| compound | symmetry | system | functional | remark | result | experiment |
|---|---|---|---|---|---|---|
| Ta4NbC4 | I4/m | - | DFT-r2SCAN | - | energy of formation -0.70 eV per atom | - |
| Tl$_{2}$Te$_{3}$ | Cc, monoclinic | - | SCAN | - | computed band gap 0.44 eV | Tl2Te3 (C2/c): band gap = 0.68 eV |
| Na$_{2}$ZrSe$_{3}$ | C2/m, monoclinic | - | DFT-r2SCAN | - | energy above hull 0.0 meV/atom; cohesive energy 4.12 eV/atom; density 4.32 g/cm³ | - |
| La2PdAl3 | R-3m | - | DFT-r2SCAN | - | quadrupole coupling size (Pd) 6.43 MHz; highest NQR line (Pd) 1.93 MHz; field gradient Vzz (Al) 1.52 ×10²¹ V/m²; field gradient's asymmetry (Al) 0.01; quadrupole coupling size (Al) 5.38 MHz; highest NQR line (Al) 1.61 MHz | - |
| Zn$_{3}$BeTe$_{4}$ | I$\bar{4}$2m, tetragonal | Te monovacancy | r2SCAN+rVV10 with HSE06 band edges | further charges may be stable | transition level above valence band (+2/0) 0.77 eV; transition level below conduction band (+2/0) 2.01 eV; transition level above valence band (0/-2) 1.63 eV; transition level below conduction band (0/-2) 1.15 eV | - |
| YCuOSe | P4/nmm | - | HSEsol | - | computed band gap 2.46 eV | optical gap = 2.58 eV (polycrystal, bulk) |
| Sc$_{2}$O$_{2}$S(0001) covered by LaSeF(10$\bar{1}$0) | - | - | r2SCAN+rVV10 | - | work of separation 0.551 J/m²; shortest distance across 2.02 Å; interface dipole 0.00104 eV | - |
| BaO$_{2}$ | Pa$\bar{3}$, cubic | - | DD-r2SCANH | - | computed band gap 5.71 eV | - |
| TiO$_{2}$-B | - | free carriers (electrons) | HSE06 + SOC | - | Seebeck coefficient at 300 K (doping 1e+18 per cm³) -640 μV/K; Seebeck coefficient at 300 K (doping 1e+19 per cm³) -442 μV/K; Seebeck coefficient at 300 K (doping 1e+20 per cm³) -248 μV/K; Seebeck coefficient at 300 K (doping 1e+21 per cm³) -86 μV/K | - |
| C4CrSiTi2 | P3m1, #156 | on the lattice of Ti2SiMoC4 | DFT-PBEsol | - | density of states within about 0.4 eV of the Fermi level 0.332 states/eV per atom; spin polarisation near the Fermi level 40.55 %; largest spin moment on one atom 1.859 μB | - |
| Ba$_{2}$NiTeO$_{6}$ | R$\bar{3}$m, rhombohedral | - | r2SCAN+U | - | mean Bader charge (Ba) 1.63 e; mean Bader charge (Ni) 1.33 e; mean Bader charge (Te) 3.39 e; mean Bader charge (O) -1.33 e | - |
| LiCrGeS$_{3}$ | P2$_{1}$/m, monoclinic | - | r2SCAN+rVV10 | - | mean spins with what they induce (Cr) 3 μB | - |